{"formula": "triclinic NiAsO3", "sg": "P1, triclinic", "xc": "r²SCAN+U", "mean atomic volume [Å3/atom]": 12.0}
{"formula": "rhombohedral CrMg3O6", "sg": "R3, rhombohedral", "xc": "MACE-MPA-0 (machine-learned potential)", "mean atomic volume [Å3/atom]": 10.4}
{"formula": "delafossite LaCuO2", "sg": "R-3m", "xc": "SevenNet-0+D3(BJ) (machine-learned potential)", "mean atomic volume [Å3/atom]": 17.9, "experimental value": "volume = 18.10 Å³/atom (diffraction)"}
{"formula": "monoclinic Cs24O7Te4", "sg": "Pm, monoclinic", "xc": "r²SCAN+rVV10", "mean atomic volume [Å3/atom]": 47.4}
{"formula": "GaPOS3", "sg": "P1", "case": "-2.4% uniaxial strain along [001]", "xc": "r²SCAN", "mean atomic volume [Å3/atom]": 20.8}
{"formula": "Sc6Al2CN", "sg": "Fm-3m", "case": "+2.4% uniaxial strain along [111]", "xc": "GGA-PBEsol", "mean atomic volume [Å3/atom]": 17.5}
{"formula": "orthorhombic Hg4RbCsAs2", "sg": "Pmm2, orthorhombic", "xc": "GGA-PBEsol", "mean atomic volume [Å3/atom]": 32.0}
{"formula": "PdPtSb2", "sg": "P-3m1", "xc": "HSE", "mean atomic volume [Å3/atom]": 20.5}